Computed values

crystal; space group; system; functional; remark; result; experiment
Pd2AuAl2; #127; -; r²SCAN; -; DOS at E_F 0.29 per eV per atom; -
LaNi2AsP; P4/nmm; -; r²SCAN; -; "lanthanum 5d density of states at the Fermi energy per eV per lanthanum atom 0.28; lanthanum 4f density of states at the Fermi energy per eV per lanthanum atom 0.062; nickel 3d density of states at the Fermi energy per eV per nickel atom 0.48; arsenic 4s density of states at the Fermi energy per eV per arsenic atom 0.022; arsenic 4p density of states at the Fermi energy per eV per arsenic atom 0.18; phosphorus 3p density of states at the Fermi energy per eV per phosphorus atom 0.28"; -
OsCoSn4; #97; -; WC; -; density of states within about 0.2 eV of the Fermi energy 0.558 states/eV per atom; -
SrYPd6; #123; -; r²SCAN; -; net spin moment 0.00 μB per atom; -
BaSnF6; #148; -; GW (G₀W₀@r²SCAN); -; calculated band gap E_g 10.06 eV; -
LaCuZn4; #187; -; r²SCAN; -; "number of electrons in occupied 5d states per La atom 3.1; occupied La 5d band center relative to the Fermi level -2.11 eV; number of electrons in occupied 4f states per La atom 0.2; occupied La 4f band center relative to the Fermi level -1.63 eV; number of electrons in occupied 3d states per Cu atom 9.8; occupied Cu 3d band center relative to the Fermi level -3.19 eV"; -
Ag2Mn3V3O12; C2/c; -; r²SCAN+U shifted to the HSE06 gap; -; "calculated offset of the absorption onset above the band gap 0.05 eV; photon energy at which the direct absorption coefficient reaches 10 μm⁻¹ 1.50 eV; direct optical absorption coefficient α at λ = 589 nm 5.2 per μm; theoretical maximum power conversion efficiency of a 0.5 μm thick solar cell from direct absorption 31.1 %"; -
α-MnCl2·4H2O; -; -; r²SCAN+U+rVV10; -; "energy above the convex hull 0.0 meV/atom; density 2.14 g/cm³"; density = 2010 kg/m³, or 2.01 g/cm³ (monoclinic, 298 K)
SrOs2P2; I4/mmm; -; r²SCAN; -; "maximum phonon wavenumber 411 1/cm; average phonon frequency 213 1/cm; Debye temperature from the mean phonon frequency 409 K; largest phonon band gap 144 1/cm; ZPE 39.6 meV/atom; c_V(298 K) 0.211 J/(g K)"; -
LiLa3Al2; #164; -; r²SCAN; -; ΔH_f -0.27 eV/atom; -
ScIrSi; #62; -; r²SCAN; -; K_0 181 GPa; -
SrCa2(TeO3)3; #4; -; r²SCAN; signs depend on the cell's orientation; "purely electronic Pockels coefficient r32 -0.50 pm/V; purely electronic Pockels coefficient r22 -0.54 pm/V; purely electronic Pockels coefficient r43 -0.48 pm/V; purely electronic Pockels coefficient r63 0.10 pm/V; purely electronic Pockels coefficient r52 0.11 pm/V; purely electronic Pockels coefficient r61 0.12 pm/V"; -
Tl3HoSc2Se6; #12; -; r²SCAN+rVV10; -; "electron effective mass along a 0.75 m₀; electron effective mass m_e* along the b direction 0.77 m₀; electron effective mass perpendicular to the ab plane 7.3 m₀"; -
U2Al3C4; #194; -; r²SCAN; -; DOS at E_F with SOC 0.81 per eV per atom; -
HNiS2; #31; with the lattice vectors of HRhS2; LDA; -; density of states within about 0.2 eV of the Fermi energy 0.372 states/eV per atom; -
Ti3Te4; #12; (40-1) surface, top layer half a plane of TiTe2, then Ti; r²SCAN+rVV10; -; work function Φ 3.97 eV; -
AmOCl; #129; -; r²SCAN; -; "interband contribution to ε_2 at 3 eV 0.28; interband contribution to ε_2 at 5 eV 2.1"; -
Cs2AgHgBr5; Cmc21; -; r²SCAN+rVV10; -; calculated direct band gap with SOC 1.85 eV; -
Hf2ZrRhAu2Al3; #38; -; r²SCAN; -; "V_zz(Hf) -12.1 ×10²¹ V/m²; η_Q(Hf) 0.55; abs(C_Q) for Hf 989 MHz; max. NQR freq. (Hf) 205 MHz; V_zz(Zr) -5.42 ×10²¹ V/m²; η_Q(Zr) 0.73"; -
MnNi3Zn2; #123; -; r²SCAN; -; "interband contribution to ε_2 at 0.5 eV 43; interband contribution to ε_2 at 0.75 eV 26; interband contribution to ε_2 at 1 eV 19; interband contribution to ε_2 at 1.25 eV 17; interband contribution to ε_2 at 1.5 eV 18; interband contribution to ε_2 at 2 eV 14"; -
NiZn on GaSb(110); -; -; r²SCAN; -; interfacial energy γ 0.83 J m-2; -
Al2BiP; #115; -; r²SCAN; no self-trapped carrier was found; stabilisation energy of the self-trapped hole relative to the delocalised hole 0.00 eV; -
BaLaAgTe2Se; #63; -; r²SCAN+rVV10; -; occupied Se 4p band center relative to the valence band maximum -2.45 eV; -
Tl4CaPu3O12; #229; -; r²SCAN+U; -; "V_zz(Tl) 5.99 ×10²¹ V/m²; η_Q(Tl) 0.04; V_zz(Ca) -0.035 ×10²¹ V/m²; η_Q(Ca) 0.00; abs(C_Q) for Ca 0.034 MHz; max. NQR freq. (Ca) 0.007 MHz"; -
monolayer h-BN on Ta(110); -; -; r²SCAN+rVV10; -; "unrelaxed W_sep 0.333 J m-2; vertical separation d_z at the interface 3.785 Å; contact work function 4.981 eV; vacuum level shift on adding the 2D layer -0.803 eV"; -
glassy (SiO2)0.889(Al2O3)0.111; -; -; r²SCAN+rVV10; a learned potential made the glass; "mean Born effective charge of aluminum 2.68 e; mean Born effective charge of oxygen -1.63 e; mean Born effective charge of silicon 3.19 e"; -
Sc6Rh5Pt; #65; -; r²SCAN; -; "average Bader charge of Sc 1.59 e; average Bader charge of Rh -1.54 e; average Bader charge of Pt -1.85 e"; -
PtSSe; #8; freestanding sheet, 2-layer slab; HSE06+D3; doubtful; surface ionization energy 5.91 eV; -
InGaSnO5; P2/m; electrons; HSE06 + SOC; -; "thermopower at 600 K for a doping level of 1e+18 cm⁻³ -413 uV/K; thermopower at 600 K for a doping level of 1e+19 cm⁻³ -221 uV/K; thermopower at 600 K for a doping level of 1e+20 cm⁻³ -75 uV/K"; -
Re3Se4Br; P21/c; -; r²SCAN+rVV10; -; cell volume per atom 24.9 Å³ per atom; volume = 24.55 Å³/atom (diffraction)
CdCl2; #166; -; PBE+D3; -; ΔH_f -1.21 eV/atom; formation enthalpy = -389 kJ/mol (298 K)
triclinic bikitaite (LiAlSi2O6·H2O); -; -; r²SCAN; -; "shear modulus 37.0 GPa; elastic modulus 91.5 GPa; Poisson ratio 0.24; density 2.30 g/cm³; bulk modulus 56.8 GPa; universal elastic anisotropy (A_U) 0.41"; density = 2.28 g/cm³ (bikitaite, calculated from X-ray cell)